DFT results

crystal  symmetry  case  functional  mean atomic volume [Å^3/atom]  measured
Rb3NpF6  P21/c  -  DFT (r2SCAN)  22.1  -
Ag₃CrF₇  Cm, monoclinic  -  DFT (r2SCAN)  13.5  -
AgGa₂La₆  Immm, orthorhombic  -  DFT (r2SCAN)  31.6  -
CdCl₆KRbSn  R3, rhombohedral  -  r²SCAN+rVV10  29.3  -
Bi₂Ca₄O₂Pb  Pmm2, orthorhombic  -  DFT (PBEsol)  24.4  -
K₃NaO₁₀S₄  Pm, monoclinic  -  r²SCAN+D3(BJ)  15.9  -
RhPt3  Pm-3m  -  DFT (r2SCAN)  14.9  -
CaSiZn  Cmcm, orthorhombic  -  DFT (PBEsol)  20.4  -
C₅GeSi₅Sn  P3m1, trigonal  at 10 GPa  BLYP  12.5  -
CeEuN2  R-3m  -  DFT (r2SCAN)  16.4  -
Pt₂YZn  R3̄m, rhombohedral  -  DFT (r2SCAN)  18.9  -
O₄SiZn₂  I4/mmm, tetragonal  no spin  DFT (r2SCAN)  9.2  O4SiZn2 (R-3): volume 12.52 Å³/atom (diffraction)